Formula	Space group	Method	Remark	Result	measured
Si(001)/MoSi$_2$ interface, with Li segregated at the interface	-	r2SCAN with HSE06 band edges	this method failed its lab check	n-type Schottky barrier height 0.47 eV; p-type Schottky barrier height 0.65 eV	-
V$_5$WSi$_2$ (vanadium tungsten silicide)	P$\bar{4}$m2	r2SCAN meta-GGA	-	volume-normalized absorption cross section of a small nanosphere in water (400–700 nm) 9.6 μm²/μm³; volume-normalized absorption cross section of a small nanosphere in water (700–1350 nm) 3.6 μm²/μm³	-
A-site-ordered perovskite TmCu3Fe4O12	Im-3, no. 204	r2SCAN+U	-	minimum copper–oxygen bond distance d$_{min}$ 1.87 Å; minimum iron–oxygen bond distance d$_{min}$ 1.99 Å; minimum thulium–oxygen bond distance d$_{min}$ 2.56 Å	-
rhombohedral LiCoO2(0001) covered by NaCl-type LiH(100), fit 2	-	r2SCAN+rVV10	-	work of interfacial separation 0.828 J/m²; minimum atom–atom distance between film and substrate 1.74 Å; interfacial dipole 2.83 eV	-
K$_2$Mn$_3$Br$_8$ (potassium manganese bromide)	C2/m	r2SCAN+U+rVV10	-	net magnetic moment μ 0.00 μB per atom	-
alpha-FeSO$_3$·3H$_2$O	-	r2SCAN+U+rVV10	-	heat of formation -1.22 eV per atom	-
cubic TiN(100) with a cubic RhSi(100) overlayer	-	r2SCAN+rVV10	-	work of interfacial separation 1.65 J/m²; minimum atom–atom distance between film and substrate 1.94 Å; work function difference (RhSi minus TiN) 1.74 eV	-
Mg$_3$Pd$_{12}$Al intermetallic	P4/mmm	r2SCAN meta-GGA	-	unscreened Drude ħω_p 4.80 eV; smallest eigenvalue of the unscreened plasma frequency tensor 4.63 eV; −ε′/ε″ (633 nm) 0.28; solar absorptivity of the opaque material 33 %; T$_{vis}$ of a 10 nm film 24 %; spectral width of the indefinite-permittivity range 0.00 eV	-
C4HN5	P21/c	r2SCAN+D3(BJ)	-	unit-cell parameter a 5.986 Å; cell length b 10.93 Å; lattice constant c 7.513 Å; mass per unit volume 1.613 g/cm³; average nearest-neighbor distance ⟨d$_{NN}$⟩ 1.196 Å; β (conventional cell) 94.12 deg	a = 6.016, b = 11.217, c = 7.562 Å (single crystal, 200 K, single-crystal X-ray diffraction, on the paper's own axes)
Tl3InSn3S8	R-3m	r2SCAN+rVV10	-	N_6s(E$_F$) of Tl in states/(eV·Tl atom) 0.040; N_6p(E$_F$) of Tl in states/(eV·Tl atom) 0.50; N_5s(E$_F$) of In in states/(eV·In atom) 0.024; N_5p(E$_F$) of In in states/(eV·In atom) 0.003; N_5s(E$_F$) of Sn in states/(eV·Sn atom) 0.72; N_5p(E$_F$) of Sn in states/(eV·Sn atom) 0.043	-
ZrIrGa intermetallic	P$\bar{6}$2m	r2SCAN meta-GGA	-	average Bader volume per Zr atom 13.2 Å³; average Bader volume per Ir atom 23.6 Å³; average Bader volume per Ga atom 14.7 Å³	-
α-ZrSi	Pnma	HSE06 hybrid DFT	-	volume 17.5 Å³ per atom	volume = 17.41 Å³/atom (diffraction)